Computed values

Crystal & Symmetry & System & experimental value & Functional & B$_0$ [GPa] \\
\hline
Ca2Pt2P & C2/c & - & - & r2SCAN & 87 \\
TiGaRuIr & F$\bar{4}$3m, #216 & 1/1 SL & - & PBEsol & 251 \\
Ti$_2$FeH$_2$ & I4/mmm, #139 & - & - & PBEsol & 181 \\
Ba(SCN)2 & C2/c & - & - & r2SCAN & 19 \\
Hf2ZrNbN4 & P3m1 & - & - & MACE-MPA-0 (machine-learned potential) & 288 \\
CaPtCu$_2$ & R3m, #160 & - & - & PET-OMat-S (machine-learned potential) & 59 \\
Ca$_2$Rh$_3$IrSn$_4$ & P$\bar{4}$m2, #115 & - & - & r2SCAN & 109 \\
Sr2YCu2NiO7 & Ima2 & - & - & r2SCAN+U & 129 \\
LaGeAsO$_6$ & P312, #149 & - & - & r2SCAN & 167 \\
SrY2Al2Ge2Te3 & R3m & - & - & r2SCAN & 28 \\
MgOsO4 & Cmmm & - & - & r2SCAN & 168 \\
Ge$_3$Si$_2$C & I$\bar{4}$m2, #119 & - & - & PBEsol & 98 \\
Zn$_2$Ti$_3$O$_8$ & P6$_3$mc, #186 & - & - & r2SCAN & 164 \\
Yb2Ti2O7 & Fd-3m & - & bulk modulus 219 GPa (high-pressure X-ray diffraction) & PBE0 & 212 \\
SrFe$_2$(SeO$_3$)$_4$ & P2/m, #10 & - & - & r2SCAN+U & 54 \\
La7Ir5 & C2/m & - & - & r2SCAN+rVV10 & 73 \\